## NaLiS (P4/nmm, tetragonal)
PBE results
ρ: 1.93 g cm⁻³
decomposition energy (negative if stable): -6 meV atom⁻¹
crystal binding energy relative to isolated atoms: 3.14 eV atom⁻¹

## RhSn<sub>2</sub> (Cmce, orthorhombic)
r²SCAN, with faces that a learned potential relaxed and DFT didn't results
E<sub>f</sub> (5 nm NP, from slabs relaxed by MLIP, not DFT): -0.203 eV atom⁻¹

## In<sub>2</sub>SbAs (I-42d, tetragonal)
HSE06+D3 results
magnetic moment per atom: 0.00 μB per atom

## Sc2O2(OH)F (Pm)
r2SCAN results
theoretical smallest direct band-gap energy E<sub>g</sub>,dir: 5.25 eV

## Sr(SCN)<sub>2</sub> (C2/c, monoclinic)
r2SCAN results
mean atomic volume: 19.2 Å³ per atom
lab value: volume 19.12 Å³/atom (diffraction)

## BeZnS<sub>2</sub> (P-4m2, tetragonal)
PBEsol results
theoretical minimum vertical band gap: 3.051 eV

## LiMnBi (P4/nmm, tetragonal)
r2SCAN results
largest atomic magnetic moment: 4.15 μB
volume magnetization μ<sub>0M</sub>: 0.00 T

## Y2GaS2 (P4/nmm)
r²SCAN+rVV10 results
magnetic moment per atom: 0.00 μB per atom

## Hf<sub>2</sub>VTiN<sub>4</sub> (I4/mmm, tetragonal)
PET-OMat-S (machine-learned potential) results
remark: not the ground state
heat of formation: -1.58 eV atom⁻¹

## MoTe2, sheet, two layers, turned 180°, Te over Te
rev-vdW-DF2 results
interlayer binding energy E<sub>b</sub> of the two sheets: 0.218 J m-2

## Ag<sub>2</sub>Cu<sub>2</sub>Ga<sub>6</sub>O<sub>9</sub> (P2<sub>1</sub>/m, monoclinic), wavelength: 808, thickness: 10
r2SCAN results
CIELAB red–green component: 25
CIELAB yellow-blue coordinate b*: 36
chroma in the L*a*b* color space: 44
solar absorptivity of a planar surface: 47 %
visible light transmittance of a film 10 nm thick: 83 %
width of the spectral range with hyperbolic behavior: 0.57 eV

## Ba<sub>2</sub>SnGe<sub>5</sub> (Amm2, orthorhombic)
PET-OMAD-S (machine-learned potential) results
G<sub>H</sub>: 20.16 GPa
isotropic Young's modulus in the Voigt–Reuss–Hill (VRH) scheme: 51.06 GPa
maximum zone-centre phonon frequency ω<sub>max</sub> of the modelled cell: 195.3 cm-1
BaSn<sub>3</sub>–BaGe<sub>3</sub> mixing energy (P63/mmc endmembers as reference): 21.12 meV atom⁻¹
ν<sub>H</sub>: 0.266
aggregate compressional wave velocity V<sub>P</sub>: 3.221 km s⁻¹

## Zr<sub>3</sub>P<sub>2</sub>Te (R-3m, rhombohedral)
r2SCAN results
mean atomic volume: 20.5 Å³ per atom

## Rh<sub>2</sub>TiTe<sub>4</sub> (C2/m, monoclinic)
r2SCAN results
heat of formation: -0.58 eV atom⁻¹

## LiBGeO<sub>4</sub> (I-4, tetragonal)
PBEsol results
remark: without LO-TO splitting
maximum zone-center phonon frequency (no LO-TO splitting): 924 cm-1

## K<sub>2</sub>ClF (R-3m, rhombohedral)
r²SCAN+rVV10 results
ρ: 2.32 g cm⁻³
decomposition energy (negative if stable): 41 meV atom⁻¹
crystal binding energy relative to isolated atoms: 3.60 eV atom⁻¹

## YTaO<sub>4</sub> (I-4m2, tetragonal)
PBE results
remark: doubtful: it includes the strain energy of another functional's geometry
heat of formation: -3.20 eV atom⁻¹
lab value: YTaO4 (M' monoclinic, P2/c): formation enthalpy -2067 kJ/mol (powder, 298 K, oxide melt solution calorimetry with literature oxide enthalpies)

## half-Heusler ZrIrAs (F-43m)
PBE results
ρ: 10.21 g cm⁻³
decomposition energy (negative if stable): -13 meV atom⁻¹
crystal binding energy relative to isolated atoms: 6.42 eV atom⁻¹

## B1 LuS, +1.5% (001) biaxial strain
r2SCAN results
mean atomic volume: 19.8 Å³ per atom
lab value: unstrained LuS (Fm-3m): volume 18.82 Å³/atom (diffraction)

## Gd<sub>3</sub>Al<sub>2</sub>C<sub>2</sub>N<sub>2</sub> (R-3m, rhombohedral)
r2SCAN results
largest atomic magnetic moment: 6.95 μB
volume magnetization μ<sub>0M</sub>: 0.65 T
absolute spin polarisation at the Fermi level: 8 %
energy gain of the FM state over the most stable alternative spin configuration: -2 meV per magnetic atom

## NiCoF4 (I41md)
r²SCAN+U results
maximum altermagnetic spin splitting: 0.18 eV
average AM spin splitting: 0.032 eV
stabilization energy of the best altermagnetic state over the best non-altermagnetic state: 5.7 meV per magnetic atom

## RuCoGeSi (P2<sub>1</sub>, monoclinic), (100) facet, 9.3 Å slab
PBE results
electronic DOS in a window of about ±0.2 eV centered on the Fermi energy: 0.597 states/eV per atom
maximum site-projected spin moment: 0.000 μB

## Ca<sub>2</sub>Fe<sub>3</sub>O<sub>8</sub> (P-1, triclinic)
r2SCAN results
magnetic moment per atom: 0.00 μB per atom

## AcTaO<sub>4</sub> (P2<sub>1</sub>/c, monoclinic)
r2SCAN results
remark: without LO-TO splitting
maximum zone-center phonon frequency (no LO-TO splitting): 867 cm-1